{"compound": "cubic U3Pd3Sb4", "space_group": "I-43d, #220", "method": "hybrid DFT (HSE06)", "theoretical least direct gap [eV]": 1.14}
{"compound": "cubic InCr4Se8", "space_group": "F-43m, #216", "method": "time-dependent r2SCAN", "main peak of electron energy loss by TDDFT [eV]": 19.2}
{"compound": "monoclinic OsPS", "space_group": "P2_1/c, #14", "system": "300 K", "method": "DFT (r2SCAN)", "frequency below which heat is carried in 100 nm grains (50%) [cm-1]": 118, "frequency below which heat is carried in 100 nm grains (90%) [cm-1]": 205}
{"compound": "orthorhombic SrAg3Au", "space_group": "Cmcm, #63", "method": "DFT (r2SCAN)", "mean Bader basin volume (Sr) [Å³]": 19.6, "mean Bader basin volume (Ag) [Å³]": 22.2, "mean Bader basin volume (Au) [Å³]": 27.9}
{"compound": "hexagonal Zr3Ni2RhAl3", "space_group": "P-62m, #189", "method": "DFT (r2SCAN)", "quadrupole coupling size (Ni) [MHz]": 23.1, "highest NQR line (Ni) [MHz]": 11.6, "field gradient Vzz (Rh) [×10²¹ V/m²]": 6.08, "field gradient's asymmetry (Rh)": 0.00, "field gradient Vzz (Al) [×10²¹ V/m²]": -0.18, "field gradient's asymmetry (Al)": 0.97}
{"compound": "C2/m Hf2Te(001) on Fm-3m Al(110)", "method": "r2SCAN+rVV10", "work of separation [J/m²]": 1.11, "shortest distance across [Å]": 2.70, "contact potential [eV]": -0.649}
{"compound": "monoclinic strontium gallate (SrGa2O4)", "space_group": "P2_1, #4", "method": "GAM", "volume [Å³ per atom]": 15.5, "expt.": "SrGa2O4 (P21/c): volume 14.42 Å³/atom (diffraction)"}
{"compound": "N-melilite (Y2Si3O3N4)", "method": "hybrid DFT (HSE06)", "theoretical least direct gap [eV]": 4.79, "theoretical band gap with spin-orbit coupling [eV]": 4.10}
{"compound": "tetragonal Zr3Ag5", "space_group": "P4/mmm, #123", "method": "DFT (r2SCAN)", "width of hyperbolic range [eV]": 0.00, "mean interband ε2 from 800 to 2500 nm": 55}
{"compound": "orthorhombic Zr3IrN", "space_group": "Cmcm, #63", "system": "V(Ir)[0], 30-atom supercell", "method": "HSEsol", "density of states within about 0.4 eV of the Fermi level [states/eV per atom]": 0.460}
{"compound": "tetragonal CrPt12Al3", "space_group": "P4/mmm, #123", "method": "DFT (r2SCAN)", "states at the Fermi level [per eV per atom]": 0.89}
{"compound": "rhombohedral Co4ZnSi3", "space_group": "R3, #146", "method": "DFT (r2SCAN)", "magnetic moment [μB per atom]": 0.27}
{"compound": "monoclinic CsLiMnI4", "space_group": "P2_1/m, #11", "method": "r2SCAN+U+rVV10", "nearest neighbours (Mn–I) [Å]": 2.68, "nearest neighbours (Li–I) [Å]": 2.76, "nearest neighbours (Cs–I) [Å]": 3.78}
{"compound": "monoclinic As2SeS2", "space_group": "P2_1/c, #14", "method": "r2SCAN+rVV10", "rms displacement along one axis at 298 K (As) [Å]": 0.125, "rms displacement along one axis at 298 K (Se) [Å]": 0.129, "rms displacement along one axis at 298 K (S) [Å]": 0.137}
{"compound": "hexagonal Ba2Zn6Si3", "space_group": "P-62m, #189", "method": "DFT (r2SCAN)", "remark": "metallic, and in good metals electrons carry most of the heat", "bulk over shear modulus": 1.66, "longitudinal sound speed [km/s]": 4.38, "transverse sound speed [km/s]": 2.53, "mean sound speed [km/s]": 2.81, "Debye temperature [K]": 305, "minimum lattice thermal conductivity [W/(m K)]": 0.70}
{"compound": "Sc4Pd2CuGa", "space_group": "R-3m", "system": "(10-11) surface, ending in Pd over Sc and Ga", "method": "DFT (r2SCAN)", "work function [eV]": 3.60}
{"compound": "Na5Cl4Br", "space_group": "C2/m", "system": "(110) surface, 7.6 Å film", "method": "r2SCAN+D4", "surface electron affinity [eV]": 1.63}
{"compound": "trigonal BaAgScF6", "space_group": "P-31c, #163", "system": "holes", "method": "HSE06+SOC", "remark": "The holes are so heavy that they may hop rather than move in bands, which the calculation assumes", "Seebeck coefficient at 900 K (doping 1e+18 per cm³) [μV/K]": 873, "Seebeck coefficient at 900 K (doping 1e+19 per cm³) [μV/K]": 674, "Seebeck coefficient at 900 K (doping 1e+20 per cm³) [μV/K]": 476, "Seebeck coefficient at 900 K (doping 1e+21 per cm³) [μV/K]": 274}
{"compound": "orthorhombic Au5Ag", "space_group": "Amm2, #38", "system": "V(Au)[0] (site 3 of 5), 36-atom supercell", "method": "DFT (LDA)", "density of states within about 0.4 eV of the Fermi level [states/eV per atom]": 0.300}
{"compound": "amorphous Ti56Zr32Al12", "method": "DFT (r2SCAN)", "remark": "a learned potential made the glass; some cells are partly ordered", "Kubo-Greenwood resistivity at 300 K [μΩ cm]": 180}
{"compound": "orthorhombic CuCo3Sn2S8", "space_group": "Imm2, #44", "system": "300 K", "method": "DFT (r2SCAN)", "cubic forces at classical thermal displacements percent of harmonic": 17, "four phonon percent of heat carrying phonons scattering": 4, "tunnelling percent of conductivity": 3}
{"compound": "monoclinic Mg3InGa", "space_group": "P2_1/m, #11", "method": "DFT (r2SCAN)", "width of hyperbolic range [eV]": 0.00, "mean interband ε2 from 800 to 2500 nm": 74}
{"compound": "tetragonal CaMg3GeN4", "space_group": "I4_1/a, #88", "method": "DFT (r2SCAN)", "electron effective mass [electron masses]": 0.29}
{"compound": "trigonal SrGeIrO6", "space_group": "P-31c, #163", "system": "600 K", "method": "DFT (r2SCAN)", "lattice thermal conductivity within one 100 nm grain (a) [W/(m K)]": 3.3, "lattice thermal conductivity within one 100 nm grain (b) [W/(m K)]": 3.3, "lattice thermal conductivity within one 100 nm grain (c) [W/(m K)]": 1.5}